Computed values

## Mg2PtZn3 in R-3m, (0001) surface, ending in half a plane of Zn over Mg
DFT (r2SCAN) results
mean surface energy γ: 1.31 J m⁻²
mean direction-averaged surface stress (tensile positive): 1.8 N/m

## LaZnGeF in P4/nmm
DFT (r2SCAN) results
V/N: 18.4 Å^3/atom

## La2CoAuN in P4/mmm
DFT (r2SCAN) results
average cobalt spin moment with its induced spin polarisation included: 1.35 μ_B

## Ta₄NbMo₅ in P4/mmm
DFT (r2SCAN) results
ε2^inter(3 eV): 20
ε2^inter(5 eV): 19

## Rb2AgP in Cmcm
revPBE0 results
V/N: 33.1 Å^3/atom

## BeCdGe₂P₄ in I-4
DFT (r2SCAN) results
electron Fröhlich coupling constant: 0.129
stabilisation energy of the electron polaron: 5.9 meV
polaron-renormalized electron effective mass: 0.28 m₀
hole polaron coupling constant (Froehlich alpha): 0.149
hole polaron binding energy: 6.9 meV
polaron mass for holes: 0.35 m₀

## WN (0001)/hexagonal Si₃N₄ (0001) interface
r2SCAN+rVV10 results
remark: this method failed a lab check: work of separation
work of separation: 4.07 J m⁻²

## potassium metaarsenate (KAsO₃) in P-1
DFT (r2SCAN) results
electron effective mass along an axis tilted 26 degrees from [1−10]: 0.60 m₀
effective mass mn* for electrons 12° away from the c axis: 0.61 m₀
electron effective mass along an axis tilted 18 degrees from [110]: 0.73 m₀

## RbCsK₃F₅ in Cm
hybrid DFT (HSE06) results
bulk modulus: 27 GPa

## MgIrPd₂B in P4/mmm
DFT (r2SCAN) results
abs. cross section per particle volume (small sphere in water, 400–700 nm): 17 μm²/μm³
abs. cross section per particle volume (small sphere in water, 700–1350 nm): 3.3 μm²/μm³

## (1 0 0)-oriented Ti₈N₅ surface in P-4m2
DFT (r2SCAN) results
surface energy σ: 1.80 J m⁻²

## Pb5Zr3Ti2O15 in R3m
DFT (r2SCAN) results
no: 2.468
nc: 2.368
lab value: PbZr0.6Ti0.4O3 (alloy, R3m): refractive index = 2.45 (film, at 800 nm, ellipsometry)

## PbCdUO₆ in Cmmm
DFT (r2SCAN) results
heat of formation: -2.06 eV atom⁻¹

## CuNiPt₂ in P-1
DFT (PBEsol) results
remark: doubtful
magnetic moment per atom: 0.19 μ_B/atom

## 2H-molybdenum(IV) sulfide, Fe interstitial defect (Feᵢ)
r2SCAN+rVV10 with HSE06 band edges results
spectral width of the emission at T = 300 K (h⁺ capture, initial q = 0): 0.24 eV

## CaAcCr₂O₈ in I-4m2
r2SCAN+U shifted to the HSE06 gap results
ordinary index no at 589 nm (E ⊥ c): 0.39
real part of the refractive index for E ∥ c at 589 nm: 1.29